DFT results

Cs2KPbF6 (Fm-3m) | r2SCAN meta-GGA | shear modulus: 15 GPa | Young's modulus: 39 GPa
Ni2BeGaGe (P3m1, No. 156) | r2SCAN meta-GGA | shear modulus: 81 GPa | Young's modulus: 206 GPa
Ca3AsBr3 (Pm-3m, No. 221) | r2SCAN meta-GGA | shear modulus: 26 GPa | Young's modulus: 63 GPa
LaFe4Si3O12 (R-3, No. 148) | r2SCAN+U | shear modulus: 135.5 GPa | Young's modulus: 341 GPa
Ni10Cu3Al7 (R-3m, No. 166) | GGA-PBE | shear modulus: 48.8 GPa | Young's modulus: 133 GPa
CoBe5 (P-3m1) | r2SCAN meta-GGA | shear modulus: 136 GPa | Young's modulus: 310 GPa
L21 DyAu2In | GGA-PBE | shear modulus: 22 GPa | Young's modulus: 61 GPa
YbOsPtB2 (C2/c, No. 15) | r2SCAN meta-GGA | shear modulus: 52 GPa | Young's modulus: 142 GPa
WC-type zirconium monosulfide (P-6m2, No. 187) | GGA-PBE | shear modulus: 86.8 GPa | Young's modulus: 216 GPa
Be2AlCrO5 (Cc, No. 9) | GGA-PBE | shear modulus: 119 GPa | Young's modulus: 295 GPa
NbAl4C4 (R3m, No. 160), ISPIN = 1 | r2SCAN meta-GGA | shear modulus: 110 GPa | Young's modulus: 278 GPa
HfTaCo6Be2B2 (P6/mmm, No. 191) | r2SCAN meta-GGA | shear modulus: 95 GPa | Young's modulus: 247 GPa
Ti2CuAl5 (P4/mmm, No. 123) | r2SCAN meta-GGA | shear modulus: 90 GPa | Young's modulus: 216 GPa
Cu3O4 (Fd-3m) | GGA-PBE | shear modulus: 44 GPa | Young's modulus: 121 GPa
AlPS4 (P-42c) | r2SCAN+rVV10 | shear modulus: 11 GPa | Young's modulus: 28 GPa
Tl2GeTeO6 (R3) | r2SCAN meta-GGA | shear modulus: 21 GPa | Young's modulus: 51 GPa
osmium diboride (R-3m, No. 166) | r2SCAN meta-GGA | shear modulus: 224 GPa | Young's modulus: 550 GPa; vs measured: OsB2 (Pmmn): Young's modulus = 410 GPa (polycrystal, nanoindentation)
V2MnSi6 (C222, No. 21) | r2SCAN meta-GGA | shear modulus: 161.2 GPa | Young's modulus: 374 GPa
antifluorite lithium oxide | GGA-PBE | shear modulus: 68 GPa | Young's modulus: 159 GPa; vs measured: Young's modulus = 140 GPa (ceramic)
U2B2C (R-3m, No. 166) | r2SCAN meta-GGA | shear modulus: 143 GPa | Young's modulus: 343 GPa
LiAgB2O4 (P1, No. 1) | r2SCAN+rVV10 | shear modulus: 28.5 GPa | Young's modulus: 74.6 GPa
V2SiB2 (P63/mmc, No. 194) | r2SCAN meta-GGA | shear modulus: 167 GPa | Young's modulus: 404 GPa
Co3Si (P63/mmc, No. 194) | r2SCAN meta-GGA | shear modulus: 78 GPa | Young's modulus: 209 GPa
Hf3Ni3Zn3H2 (P-62m, No. 189) | r2SCAN meta-GGA | shear modulus: 60 GPa | Young's modulus: 161 GPa
Mg6Bi2PN (Fm-3m, No. 225) | r2SCAN+rVV10 | shear modulus: 43 GPa | Young's modulus: 106 GPa
Ti4Ta5Ru9 (P-3m1) | GGA-PBE | shear modulus: 43.4 GPa | Young's modulus: 123 GPa
CoHfF6 (P312) | r2SCAN+U | shear modulus: 28.9 GPa | Young's modulus: 71 GPa
RbCaI3 (R-3, No. 148) | r2SCAN+rVV10 | shear modulus: 3.9 GPa | Young's modulus: 10.7 GPa
NbO-type tungsten mononitride | r2SCAN meta-GGA | shear modulus: 245 GPa | Young's modulus: 603 GPa; vs measured: WN (phase not stated): Young's modulus = 390 GPa (single crystal)
Li4Sc2MgB2 (P-6m2, No. 187) | r2SCAN meta-GGA | shear modulus: 21 GPa | Young's modulus: 52 GPa
W3Os4B3 (P63mc, No. 186) | r2SCAN meta-GGA | shear modulus: 114.2 GPa | Young's modulus: 310 GPa
NiPd3Pt2Si3 (Amm2, No. 38) | GGA-PBE | shear modulus: 57 GPa | Young's modulus: 155 GPa